compound	space group	system	functional	result	measured
RuW2MoC4	Pmm2	at the lattice parameters of TaW2MoC4	DFT-PBE	density of electronic states g(E) within roughly 0.2 eV on either side of the Fermi level 0.394 states/eV per atom	-
PtAg	I41/amd	-	DFT-r2SCAN	density of electronic states g(E) within roughly 0.2 eV on either side of the Fermi level 0.638 states/eV per atom; mean carrier speed at the Fermi energy 3.385 10⁵ m/s; direction-averaged Drude plasma frequency 4.223 eV; ab-plane unscreened plasma frequency 4.158 eV; bare c-axis plasma frequency ω_p,c 4.351 eV; mean ρ_0 × λ over crystal directions 14.91 10⁻¹⁶ Ω m²	-
RuAgCu2	I-4m2	-	AM05	density of electronic states g(E) within roughly 0.2 eV on either side of the Fermi level 1.181 states/eV per atom; mean carrier speed at the Fermi energy 1.645 10⁵ m/s; near-E_F spin polarization -14.84 %; largest local magnetic moment (spin contribution) 0.263 μB	-
bcc potassium	-	pressurized to 6 GPa	DFT-PBE	density of electronic states g(E) within roughly 0.2 eV on either side of the Fermi level 0.711 states/eV per atom; mean carrier speed at the Fermi energy 7.160 10⁵ m/s; Voigt–Reuss–Hill shear modulus 3.19 GPa; isotropic Young's modulus in the Voigt–Reuss–Hill (VRH) scheme 9.13 GPa; elastic stiffness coefficient c11 23.17 GPa; elastic stiffness coefficient c12 20.93 GPa	K (Im-3m) at ambient pressure: Young's modulus = 3.4 GPa; K (bcc, Im-3m) at ambient pressure: shear modulus = 1.3 GPa, C12 = 3.18 GPa (single crystal); K (cubic, Im-3m) at ambient pressure: C11 = 3.7 GPa (single crystal, 295 K)
Li2AuGa	F-43m	-	DFT-PBEsol	density of electronic states g(E) within roughly 0.2 eV on either side of the Fermi level 0.295 states/eV per atom; mean carrier speed at the Fermi energy 10.38 10⁵ m/s; Voigt–Reuss–Hill shear modulus 32.00 GPa; isotropic Young's modulus in the Voigt–Reuss–Hill (VRH) scheme 83.35 GPa; elastic stiffness coefficient c11 86.52 GPa; elastic stiffness coefficient c12 62.16 GPa	-
TaWNbRu	F-43m	-	DFT-r2SCAN	density of electronic states g(E) within roughly 0.2 eV on either side of the Fermi level 0.421 states/eV per atom; mean carrier speed at the Fermi energy 3.404 10⁵ m/s; Voigt–Reuss–Hill shear modulus 119.1 GPa; isotropic Young's modulus in the Voigt–Reuss–Hill (VRH) scheme 309.5 GPa; elastic stiffness coefficient c11 465.5 GPa; elastic stiffness coefficient c12 153.1 GPa	-
NbRuPtCu	P4mm	at the lattice parameters of NbRuPtAl	DFT-PBEsol	density of electronic states g(E) within roughly 0.2 eV on either side of the Fermi level 0.884 states/eV per atom; mean carrier speed at the Fermi energy 3.766 10⁵ m/s; direction-averaged Drude plasma frequency 5.479 eV; ab-plane unscreened plasma frequency 6.034 eV; bare c-axis plasma frequency ω_p,c 4.153 eV; mean ρ_0 × λ over crystal directions 7.636 10⁻¹⁶ Ω m²	-
NbWMo	I4mm	-	DFT-PBEsol	density of electronic states g(E) within roughly 0.2 eV on either side of the Fermi level 0.424 states/eV per atom; mean carrier speed at the Fermi energy 8.055 10⁵ m/s; direction-averaged Drude plasma frequency 7.249 eV; ab-plane unscreened plasma frequency 7.485 eV; bare c-axis plasma frequency ω_p,c 6.754 eV; mean ρ_0 × λ over crystal directions 8.707 10⁻¹⁶ Ω m²	-
half-Heusler MgNiBi	F-43m	-	DFT-r2SCAN	density of electronic states g(E) within roughly 0.2 eV on either side of the Fermi level 0.474 states/eV per atom; mean carrier speed at the Fermi energy 6.970 10⁵ m/s	-
CaRu2P2	I4/mmm	-	DFT-PBE	density of electronic states g(E) within roughly 0.2 eV on either side of the Fermi level 0.280 states/eV per atom	-
V6PbGe	P-6m2	-	TPSS	density of electronic states g(E) within roughly 0.2 eV on either side of the Fermi level 1.220 states/eV per atom	-
BeSnS2	P-4m2	-	DFT-r2SCAN	density of electronic states g(E) within roughly 0.2 eV on either side of the Fermi level 0.157 states/eV per atom; mean carrier speed at the Fermi energy 3.274 10⁵ m/s	-
HfTiC	R3m	-	vdW-DF-cx	density of electronic states g(E) within roughly 0.2 eV on either side of the Fermi level 0.573 states/eV per atom; mean carrier speed at the Fermi energy 3.284 10⁵ m/s; direction-averaged Drude plasma frequency 3.738 eV; ab-plane unscreened plasma frequency 4.009 eV; bare c-axis plasma frequency ω_p,c 3.125 eV; mean ρ_0 × λ over crystal directions 13.36 10⁻¹⁶ Ω m²	-
delta-AuSn	P63/mmc	at 4 GPa	PW91	density of electronic states g(E) within roughly 0.2 eV on either side of the Fermi level 0.316 states/eV per atom; mean carrier speed at the Fermi energy 11.62 10⁵ m/s	-
NiCuAl2	P4/mmm	-	PBE+SOC	density of electronic states g(E) within roughly 0.2 eV on either side of the Fermi level 0.232 states/eV per atom; mean carrier speed at the Fermi energy 8.813 10⁵ m/s	-
TiNbCN	P4/mmm	-	r2SCAN+D3(BJ)	density of electronic states g(E) within roughly 0.2 eV on either side of the Fermi level 0.371 states/eV per atom; mean carrier speed at the Fermi energy 7.405 10⁵ m/s; Voigt–Reuss–Hill shear modulus 214.5 GPa; isotropic Young's modulus in the Voigt–Reuss–Hill (VRH) scheme 522.6 GPa; elastic stiffness coefficient c11 572.8 GPa; elastic stiffness coefficient c12 200.9 GPa	TiNbCN (alloy, Fm-3m): Young's modulus = 460 GPa (sound velocity)